First-principles data

Formula  Space group  Case  Functional  Remark  Result  experiment
Ti₂CuAl  P4/mmm, no. 123  -  r²SCAN  -  frequency of the lowest Γ-point optical mode (negative values denote imaginary frequencies) 161.8 1/cm  -
KCuCdS2  I-4m2  -  r2SCAN, of the electrons alone, at long wavelengths  -  optical index n 2.248; optical birefringence 0.229  -
InLiO  P4/mmm  (110) surface, 6.2 Å film  PBE  -  E_surf 0.47 J m⁻²  -
CsBi₂CuS₄  Cmc2₁, no. 36  -  r2SCAN+rVV10  -  E_form -0.67 eV per atom  -
InBN₂  P3m1, no. 156  -  rev-vdW-DF2  -  volume 10.0 Å^3/atom  -
hexagonal close-packed Zn  -  -  PET-OMat-S (machine-learned potential)  doubtful: it relaxed to a cell whose proportions differ from the given one's by over 8%  frequency of the lowest Γ-point optical mode (negative values denote imaginary frequencies) 65.24 1/cm  -
ordered In₀.₅Al₀.₅P₀.₅Sb₀.₅  Pmm2, no. 25  biaxially strained by +1% in the (001) plane  PBE  -  frequency of the lowest Γ-point optical mode (negative values denote imaginary frequencies) 66.00 1/cm  -
LuCo3Cu2  P6/mmm  double counting: fixed, kelvin: 600  PBEsol+DMFT at 600 K with a fixed double counting  -  magnetic-ion contribution to the states at the poorer edge of the DMFT gap (0 if there is no gap or a wide band sets it) 0.0 %  -
Sb₂S₃  P2₁/m, no. 11  -  r2SCAN+rVV10  -  E_form -0.27 eV per atom  Sb2S3 (Pnma): formation enthalpy = -36 kcal/mol, or -0.312 eV/atom (298 K)
Cs₂PdSn₆  P6̄2m, no. 189  -  r2SCAN+rVV10  -  E_form -0.24 eV per atom  -
Ca₂FeTiO₆  P1̄, no. 2  -  r²SCAN  -  calculated density 4.25 g/cm³; signed distance to the hull of all other phases (positive above) 32 meV atom⁻¹; crystal binding energy relative to isolated atoms 5.88 eV per atom  -
Ca5Au4  P21/c  -  PBE  -  volume 26.8 Å^3/atom  volume = 26.10 Å³/atom (diffraction)